Computed values

formula, space group, system, theory, remark, highest-frequency Γ mode without LO–TO splitting [cm⁻¹], expt.
Ba₆Mn₂N₆O, R3̄, -, PET-OMat-S (machine-learned potential), without LO-TO splitting, 730, -
LuCuGa, P6₃/mmc, -, GGA-PBEsol, without LO-TO splitting, 229, -
epsilon-FeSi, P213, -, vdW-DF3-opt2, without LO-TO splitting, 470, "highest zone-centre phonon 454 cm⁻¹ (cubic B20, single crystal, 4 K, far-infrared reflectivity)"
Ni₂PdIn, P4/mmm, lattice fixed to that of Ni₂AuIn, r²SCAN, without LO-TO splitting, 224, -
C₁₀H₁₆O₅, P1, P = 2 GPa, rVV10, without LO-TO splitting, 3305, -
InAlTeO₆, P3̄1c, -, r²SCAN, without LO-TO splitting, 785, -
LaZn2Al2, P4/mmm, -, HSE, without LO-TO splitting, 296, -
Ba2ZnP2, Ibam, -, r2SCAN+rVV10, without LO-TO splitting, 277, -
CaCd₂In, Fm3̄m, -, PET-OMAD-S (machine-learned potential), without LO-TO splitting, 180, -
PbLu2Se4, Pnma, -, r²SCAN, without LO-TO splitting, 213, -
Gd3SbO7, Cmcm, -, r²SCAN, without LO-TO splitting, 770, -
CoZn₃, I4/mmm, lattice fixed to that of CoPt₃, PET-OMat-S (machine-learned potential), without LO-TO splitting, 167, -
CsKGe₂H₆, Pm, -, GGA-PBEsol, without LO-TO splitting, 1731, -
CrRh3, Pm-3m, -, GGA-PBEsol, without LO-TO splitting, 236, -
TaMoAs2, Imm2, -, PET-OMAD-S (machine-learned potential), without LO-TO splitting, 275, -
Pt4S7Te, R3m, -, PET-MAD-S 1.6 (machine-learned potential), without LO-TO splitting, 335, -
In₂AlGaSe₄, P1, biaxially strained by -0.8% in the (001) plane, r²SCAN, without LO-TO splitting, 386, -
Sr4SiP4, P42/nmc, -, r2SCAN+rVV10, without LO-TO splitting, 424, -
BiTlF₆, R3̄, -, r²SCAN, doubtful: it relaxed to a cell whose proportions differ from the given one's by over 8%; without LO-TO splitting, 510, -
Ge3Si3N8, C2, -, PET-MAD-S 1.6+D3(BJ) (machine-learned potential), without LO-TO splitting, 939, -
Mn₃Fe₂Si₃, P6₃/mcm, -, r²SCAN, without LO-TO splitting, 429, -
Bi₃(TeO₆)(BO₃), P6₃, -, r²SCAN, without LO-TO splitting, 1280, -
Sr₂Zr₂N₅, P4/mmm, -, MACE-MPA-0 (machine-learned potential), without LO-TO splitting, 774, -
CaP2, P21/m, -, GGA-PBEsol, without LO-TO splitting, 405, -
TaPtCoZn, F4̄3m, -, PET-OMat-S (machine-learned potential), not the ground state; without LO-TO splitting, 181, -
Sn2Si3Ge3, Pm, -, GFN1-xTB (tight binding), without LO-TO splitting, 370, -
Rb₂PdF₆, P3̄m1, P = 5 GPa, GGA-PBEsol, without LO-TO splitting, 601, -
Ca₂Ti₇O₁₆, R3̄, -, r²SCAN, without LO-TO splitting, 808, -
LaNaSeSO₈, P3m1, -, SevenNet-l3i5 (machine-learned potential), without LO-TO splitting, 1041, -
CoGe₂, Cmce, biaxially strained by +1.5% in the (100) plane, GGA-PBEsol, without LO-TO splitting, 291, -
WZnAl₂, I4̄m2, biaxially strained by +2% in the (001) plane, r²SCAN, without LO-TO splitting, 336, -
Bi₂WO₆, Aea2, P = 6 GPa, GGA-PBEsol, without LO-TO splitting, 1014, "Bi2WO6 (orthorhombic Aurivillius, Pca21) at ambient pressure: highest zone-centre phonon 816 cm⁻¹ (powder, 300 K, Raman)"